Task: estimate the r²SCAN+rVV10 with HSE06 band edges result for P42/mnm MoO2(100) on C2/c CaGa4O7(100) (remark: this method failed a lab check: a barrier's change between two metals on one substrate).
Answer: Schottky barrier height for electrons 0.91 eV and Schottky barrier height for holes 3.57 eV

Q: What does r2SCAN give for Ti2Cr4Si3C3 (C2/c)?
A: The plasma energy ħω_p is 2.59 eV, the r.m.s. Fermi speed is 2.45 ×10⁵ m/s, the ρ·λ is 19.9 ×10⁻¹⁶ Ω m², the lowest plasma frequency ωp is 1.90 eV, the maximum plasma frequency is 2.97 eV and the ρλ product along the best axis is 15.7 ×10⁻¹⁶ Ω m².

Q: What does LDA give for Hf2IrSi2(100) (Immm, orthorhombic) (3.8 Å thick layer)?
A: The electron work function is 4.3 eV.

Q: What does r2SCAN give for cristobalite-type BAsO4?
A: The atomic volume is 11 Å3/atom.
Measurements on it find a volume of 11.26 Å³/atom (diffraction).

Task: estimate the r²SCAN+rVV10 shifted to the HSE06 gap result for RbKIn2Te4 (I422, tetragonal).
Answer: long-wavelength limit of the optical refractive index n∞ 2.60, high-frequency dielectric constant 6.75, real refractive index (589 nm) 2.92, zero-frequency electronic birefringence Δn(0) 0.280, optical anisotropy Δn (589 nm) 0.356 and photon energy hν at the 1 per micron onset of direct absorption 2.56 eV

Task: estimate the r2SCAN result for RuSi4P4 (P1, triclinic) (calculated at 600 K).
Answer: third- to second-order force ratio F3/F2 in percent at classical thermal displacements 18, percentage share of four-phonon interactions in the scattering of heat-conducting phonons 5 and percent of lattice heat conduction due to interband phonon tunneling 1

Q: What does r2SCAN give for CuPdP2O7 (C2/c)?
A: The average self-force constant of Cu is 214 N/m, the average self-force constant of Pd is 334 N/m, the average self-force constant of P is 972 N/m and the average self-force constant of O is 372 N/m.

Task: estimate the r²SCAN+rVV10 with HSE06 band edges result for InSe on Mo0.5W0.5S2 (remark: this method failed a lab check: barrier for holes).
Answer: hole barrier from Mo0.5W0.5S2 into InSe 0.368 eV

Q: What does r2SCAN give for SrCu2Al5 (Immm, orthorhombic)?
A: The 400–700 nm absorption cross section per volume of a sphere in water in the small-particle limit is 8.9 μm²/μm³ and the 700–1350 nm absorption cross section per volume of a sphere in water in the small-particle limit is 4.8 μm²/μm³.

Q: What does HSE06 + SOC give for free holes in B1 AlN?
A: The Seebeck coefficient (1e+18 cm⁻³ doping, 600 K) is 725 μV/K, the Seebeck coefficient (1e+19 cm⁻³ doping, 600 K) is 527 μV/K, the Seebeck coefficient (1e+20 cm⁻³ doping, 600 K) is 331 μV/K and the Seebeck coefficient (1e+21 cm⁻³ doping, 600 K) is 148 μV/K.

Q: What does r²SCAN+rVV10 give for CsMgInCl6 (P312)?
A: The Vzz at the Cs nucleus is -7.60 ×10²¹ V/m², the asymmetry parameter η of the Cs EFG tensor is 0.00, the magnitude of CQ(Cs) is 0.630 MHz, the position of the highest-frequency peak in the cesium NQR spectrum is 0.135 MHz, the Vzz at the Mg nucleus is 0.011 ×10²¹ V/m² and the asymmetry parameter η of the Mg EFG tensor is 0.00.

Q: What does PBEsol give for TiRh2Cu (P4/mmm)?
A: The Debye temperature from elastic constants is 439.8 K.